DFT results

At the DFT (r2SCAN) level, Y$_{5}$ScZn$_{4}$ (Pmmm) shows a hull distance of 29 meV/atom, a cohesive energy per atom of 3.35 eV atom⁻¹, a total density of states (TDOS) at E$_{F}$ of 0.83 per eV per atom, a Sommerfeld constant without mass enhancement of 19.6 mJ/(mol K²) and a calculated density of 5.18 g/cc. At the DFT (r2SCAN) level, PtAgAu (P3m1) shows a hull distance of 20 meV/atom, a cohesive energy per atom of 4.03 eV atom⁻¹, a total density of states (TDOS) at E$_{F}$ of 0.37 per eV per atom, a Sommerfeld constant without mass enhancement of 2.58 mJ/(mol K²), a calculated density of 16.78 g/cc and an energy of formation including the spin-orbit interaction of -0.037 eV atom⁻¹. At the DFT (r2SCAN) level, YSc$_{2}$HfRh$_{4}$ (R$\bar{3}$m) shows a hull distance of 19 meV/atom, a cohesive energy per atom of 6.01 eV atom⁻¹, a total density of states (TDOS) at E$_{F}$ of 0.61 per eV per atom, a Sommerfeld constant without mass enhancement of 11.52 mJ/(mol K²), a calculated density of 9.05 g/cc and an energy of formation including the spin-orbit interaction of -0.973 eV atom⁻¹. According to DFT (r2SCAN), MgPd$_{3}$Sb (P2/m) has a hull distance of 87 meV/atom, a cohesive energy per atom of 3.82 eV atom⁻¹, a total density of states (TDOS) at E$_{F}$ of 0.34 per eV per atom, a Sommerfeld constant without mass enhancement of 4.00 mJ/(mol K²), a calculated density of 8.51 g/cc and an energy of formation including the spin-orbit interaction of -0.504 eV atom⁻¹. At the DFT (r2SCAN) level, Gd$_{3}$MgPdCd$_{2}$Ga$_{2}$ (Amm2) shows a hull distance of 0.0 meV/atom, a cohesive energy per atom of 3.46 eV atom⁻¹, a total density of states (TDOS) at E$_{F}$ of 0.51 per eV per atom, a Sommerfeld constant without mass enhancement of 10.71 mJ/(mol K²) and a calculated density of 7.95 g/cc. At the DFT (r2SCAN) level, Co$_{3}$Pd$_{2}$Ga$_{8}$ (Cmmm) shows a hull distance of 53 meV/atom, a cohesive energy per atom of 3.76 eV atom⁻¹, a total density of states (TDOS) at E$_{F}$ of 0.28 per eV per atom, a Sommerfeld constant without mass enhancement of 8.5 mJ/(mol K²) and a calculated density of 8.19 g/cc. At the DFT (r2SCAN) level, La$_{12}$SnSi$_{6}$ (Im$\bar{3}$) shows a hull distance of 53 meV/atom, a cohesive energy per atom of 4.77 eV atom⁻¹, a total density of states (TDOS) at E$_{F}$ of 0.59 per eV per atom, a Sommerfeld constant without mass enhancement of 26.6 mJ/(mol K²), a calculated density of 5.56 g/cc and an energy of formation including the spin-orbit interaction of -0.642 eV atom⁻¹. According to DFT (r2SCAN), CaPtGe (Pnma) has a hull distance of 0.0 meV/atom, a cohesive energy per atom of 4.86 eV atom⁻¹, a total density of states (TDOS) at E$_{F}$ of 0.41 per eV per atom, a Sommerfeld constant without mass enhancement of 2.88 mJ/(mol K²), a calculated density of 8.69 g/cc and an energy of formation including the spin-orbit interaction of -0.962 eV atom⁻¹. At the r²SCAN+U level, Pb2ZnNiO6 (R3) shows a hull distance of 9 meV/atom, a total density of states (TDOS) at E$_{F}$ of 0.007 per eV per atom, a Sommerfeld constant without mass enhancement of 0.17 mJ/(mol K²), a calculated density of 8.75 g/cc and an energy of formation including the spin-orbit interaction of -1.177 eV atom⁻¹. At the DFT (r2SCAN) level, Sr$_{2}$Ag$_{3}$ZnSn$_{4}$ (P$\bar{4}$m2) shows a hull distance of 8 meV/atom, a cohesive energy per atom of 3.05 eV atom⁻¹, a total density of states (TDOS) at E$_{F}$ of 0.34 per eV per atom, a Sommerfeld constant without mass enhancement of 8.1 mJ/(mol K²), a calculated density of 6.86 g/cc and an energy of formation including the spin-orbit interaction of -0.378 eV atom⁻¹. At the DFT (r2SCAN) level, WMnCo2 (P4/mmm) shows a hull distance of 117 meV/atom, a cohesive energy per atom of 5.16 eV atom⁻¹, a total density of states (TDOS) at E$_{F}$ of 0.65 per eV per atom, a Sommerfeld constant without mass enhancement of 6.08 mJ/(mol K²), a calculated density of 11.56 g/cc and an energy of formation including the spin-orbit interaction of 0.008 eV atom⁻¹. According to DFT (r2SCAN), LaCuIn$_{4}$ (Cmcm) has a hull distance of 1 meV/atom, a cohesive energy per atom of 3.33 eV atom⁻¹, a total density of states (TDOS) at E$_{F}$ of 0.32 per eV per atom, a Sommerfeld constant without mass enhancement of 4.56 mJ/(mol K²) and a calculated density of 7.71 g/cc. At the DFT (r2SCAN) level, CaLa$_{2}$Sn (P4/mmm) shows a hull distance of 82 meV/atom, a cohesive energy per atom of 3.79 eV atom⁻¹, a total density of states (TDOS) at E$_{F}$ of 1.01 per eV per atom, a Sommerfeld constant without mass enhancement of 9.52 mJ/(mol K²), a calculated density of 5.64 g/cc and an energy of formation including the spin-orbit interaction of -0.492 eV atom⁻¹. At the DFT (r2SCAN) level, Y$_{6}$SiSe$_{5}$ (C2/m) shows a hull distance of 0.0 meV/atom, a cohesive energy per atom of 5.41 eV atom⁻¹, a total density of states (TDOS) at E$_{F}$ of 0.39 per eV per atom, a Sommerfeld constant without mass enhancement of 11.0 mJ/(mol K²) and a calculated density of 5.46 g/cc. At the DFT (r2SCAN) level, ScZr$_{6}$Ti$_{2}$ (C2/c) shows a hull distance of 114 meV/atom, a cohesive energy per atom of 5.18 eV atom⁻¹, a total density of states (TDOS) at E$_{F}$ of 1.10 per eV per atom, a Sommerfeld constant without mass enhancement of 23.31 mJ/(mol K²) and a calculated density of 5.70 g/cc. At the DFT (r2SCAN) level, NbW (Fd-3m) shows a hull distance of 0.0 meV/atom, a cohesive energy per atom of 7.26 eV atom⁻¹, a total density of states (TDOS) at E$_{F}$ of 0.65 per eV per atom, a Sommerfeld constant without mass enhancement of 3.06 mJ/(mol K²), a calculated density of 13.73 g/cc and an energy of formation including the spin-orbit interaction of -0.048 eV atom⁻¹. According to DFT (r2SCAN), SrLaAgZn (F-43m) has a hull distance of 72 meV/atom, a cohesive energy per atom of 2.75 eV atom⁻¹, a total density of states (TDOS) at E$_{F}$ of 0.74 per eV per atom, a Sommerfeld constant without mass enhancement of 6.92 mJ/(mol K²) and a calculated density of 5.94 g/cc. According to DFT (r2SCAN), Ti4SnSbN2 (P-6m2) has a hull distance of 67 meV/atom, a cohesive energy per atom of 5.42 eV atom⁻¹, a total density of states (TDOS) at E$_{F}$ of 0.63 per eV per atom, a Sommerfeld constant without mass enhancement of 11.92 mJ/(mol K²), a calculated density of 6.57 g/cc and an energy of formation including the spin-orbit interaction of -1.151 eV atom⁻¹. At the DFT (r2SCAN) level, YAuGe (P6$_{3}$mc) shows a hull distance of 0.0 meV/atom, a cohesive energy per atom of 4.73 eV atom⁻¹, a total density of states (TDOS) at E$_{F}$ of 0.13 per eV per atom, a Sommerfeld constant without mass enhancement of 0.93 mJ/(mol K²), a calculated density of 9.48 g/cc and an energy of formation including the spin-orbit interaction of -0.942 eV atom⁻¹. Experiment gives YAuGe (P63mc) a Sommerfeld coefficient of 0.66 mJ/(mol K²) (down to 0.5 K, from the heat capacity, on a single crystal). According to DFT (r2SCAN), LiCaMgGa (F-43m) has a hull distance of 0.0 meV/atom, a cohesive energy per atom of 2.36 eV atom⁻¹, a total density of states (TDOS) at E$_{F}$ of 0.24 per eV per atom, a Sommerfeld constant without mass enhancement of 2.28 mJ/(mol K²) and a calculated density of 2.73 g/cc. At the DFT (r2SCAN) level, Hf$_{9}$Mo$_{4}$Fe (P6$_{3}$/mmc) shows a hull distance of 13 meV/atom, a cohesive energy per atom of 6.12 eV atom⁻¹, a total density of states (TDOS) at E$_{F}$ of 0.98 per eV per atom, a Sommerfeld constant without mass enhancement of 32.5 mJ/(mol K²), a calculated density of 12.45 g/cc and an energy of formation including the spin-orbit interaction of -0.092 eV atom⁻¹. According to DFT (r2SCAN), Sr$_{2}$MgSn$_{2}$ (C2/m) has a hull distance of 37 meV/atom, a cohesive energy per atom of 3.05 eV atom⁻¹, a total density of states (TDOS) at E$_{F}$ of 0.10 per eV per atom, a Sommerfeld constant without mass enhancement of 1.20 mJ/(mol K²), a calculated density of 4.55 g/cc and an energy of formation including the spin-orbit interaction of -0.683 eV atom⁻¹. At the DFT (r2SCAN) level, Pd3Pt2Sb (Cmmm) shows a hull distance of 28 meV/atom, a cohesive energy per atom of 4.62 eV atom⁻¹, a total density of states (TDOS) at E$_{F}$ of 0.63 per eV per atom, a Sommerfeld constant without mass enhancement of 8.88 mJ/(mol K²), a calculated density of 14.54 g/cc and an energy of formation including the spin-orbit interaction of -0.241 eV atom⁻¹. At the DFT (r2SCAN) level, V$_{12}$IrPt$_{3}$ (Pmmm) shows a hull distance of 3 meV/atom, a cohesive energy per atom of 5.52 eV atom⁻¹, a total density of states (TDOS) at E$_{F}$ of 1.06 per eV per atom, a Sommerfeld constant without mass enhancement of 39.8 mJ/(mol K²), a calculated density of 10.55 g/cc and an energy of formation including the spin-orbit interaction of -0.517 eV atom⁻¹.